DFT results

r2SCAN meta-GGA predicts that stannite-type Cu2CoSnS4 (temperature: 300 K) has a lattice thermal conductivity within one 100 nm grain (a) of 4.6 W/(m K), a lattice thermal conductivity within one 100 nm grain (b) of 4.6 W/(m K) and a lattice thermal conductivity within one 100 nm grain (c) of 3.8 W/(m K).

r²SCAN+rVV10 with HSE06 band edges gives S-site As in Ba3ThSe5S2 [Imm2] (in the growth environment that most promotes this defect) a formation energy with Fermi level in mid gap of 1.68 eV.

r²SCAN+U gives the inner-shell 1s electrons of O atoms in epsilon-TiO a binding energy from the Fermi level of 531.61 eV.

r2SCAN meta-GGA gives ordered Ba0.25Sr0.5Ca0.25In [R-3m] a unscreened plasma energy of free electrons of 4.11 eV, a lowest plasmon of 9.84 eV, a plasmonic quality −ε1/ε2 at 633 nm of 0.74, a sunlight absorbed by an opaque piece of 34 %, a daylight through a 10 nm film of 36 % and a width of hyperbolic range of 0.00 eV.

r2SCAN meta-GGA predicts that Mg4Pd3Sn8 [P-4m2] has an absorption of a small sphere in water (400 to 700 nm) of 12 μm²/μm³ and an absorption of a small sphere in water (700 to 1350 nm) of 3.3 μm²/μm³.

r2SCAN meta-GGA gives Hf2Nb2Au [I4/mmm] a formation energy of -0.27 eV per atom.

r²SCAN + spin-orbit coupling gives CrIr2 [Pnma] a magnetic anisotropy constant of 2.47 MJ/m³ and a magnetic anisotropy energy of 0.63 meV per magnetic atom.

HSE06 hybrid DFT predicts that Y4NiS3 [P2/c] has a theoretical band gap of 0.00 eV.

GGA-PBEsol predicts that LaScCu2O2Te2 [P4mm] has an electron effective mass of 0.88 electron masses.

r²SCAN+U shifted to the HSE06 gap predicts that CaFe2O(BO3)2 [R32] has a refractive index at long wavelengths of 1.69, an electronic permittivity of 2.87, a refractive index at 589 nm of 1.73, a birefringence at long wavelengths of 0.092, a birefringence at 589 nm of 0.113 and a Abbe number of 26.

r2SCAN meta-GGA predicts that Nb2V5Mo4 [P-1] has a formation energy of -0.05 eV per atom.

r2SCAN meta-GGA gives Mg2Ga2Al [P4/mbm] (remark: metallic, and in good metals electrons carry most of the heat) a bulk over shear modulus of 2.36, a longitudinal sound speed of 5.04 km/s, a transverse sound speed of 2.62 km/s, a mean sound speed of 2.93 km/s, a Debye temperature of 328 K and a minimum lattice thermal conductivity of 0.81 W/(m K).

r2SCAN meta-GGA gives LuBiO3 [C2/c] an elastic constant (C46) of 13.7 GPa.

PET-OMat-S (machine-learned potential) predicts that Cu3Pd [R-3m] has a volume of 12.9 Å³ per atom. Experimentally, Cu3Pd (P4/mmm) has a volume of 12.50 Å³/atom (diffraction).

mTASK gives KAg2SbS3 [P-1] (at the r²SCAN equilibrium geometry) a theoretical band gap of 2.61 eV.

r2SCAN meta-GGA predicts that La3RuAg [P-1] has an electrons per atom (filled shells, La 5d) of 2.2, a band centre from the Fermi level (filled shells, La 5d) of -1.62 eV, an electrons per atom (filled shells, La 4f) of 0.2, a band centre from the Fermi level (filled shells, La 4f) of -1.64 eV, an electrons per atom (filled shells, Ru 4d) of 7.3 and a band centre from the Fermi level (filled shells, Ru 4d) of -2.18 eV.

DFT-LDA gives the (110) surface plane of Sr3BeN2O [P4/mmm] (t_film = 13.2 Å) (remark: doubtful: it includes the strain energy of another functional's geometry) a surface energy of 0.69 J/m².

HSE06 + spin-orbit coupling gives holes in AgInGeTe4 [I-4] a highest power factor over relaxation time (300 K) of 5.5 ×10¹⁰ W/(m K² s), a highest power factor over relaxation time (600 K) of 18 ×10¹⁰ W/(m K² s) and a highest power factor over relaxation time (900 K) of 35 ×10¹⁰ W/(m K² s).

r2SCAN meta-GGA gives HoIn3 [Pm-3m] a nearest neighbours (Ho–In) of 3.24 Å.

r2SCAN meta-GGA gives Ca5V3O12F [P-1] (at 300 K) a lattice thermal conductivity within one 100 nm grain (a) of 1.1 W/(m K), a lattice thermal conductivity within one 100 nm grain (b) of 1.1 W/(m K) and a lattice thermal conductivity within one 100 nm grain (c) of 1.1 W/(m K).

r²SCAN+U gives BaGd2CoO5 [Immm] a Neel temperature of 50 K, a mean field temperature of 219 K, a Curie Weiss temperature of -20 K, a magnon bandwidth of 45 meV, a fastest magnon speed of 1.9 km/s and a slowest magnon speed of 0.46 km/s.

r2SCAN meta-GGA predicts that TmTi2Ga4 [I4/mmm] has a bulk modulus of 105 GPa.

vdW-DF predicts that the (001) surface plane of Ca4Ir [I4_1/amd] (t_film = 4.0 Å) (remark: doubtful) has a work function of 1.60 eV.

r²SCAN+U predicts that Ca2ScUO6 [P2_1/c] has a theoretical least direct gap of 2.60 eV and a theoretical band gap with spin-orbit coupling of 2.37 eV.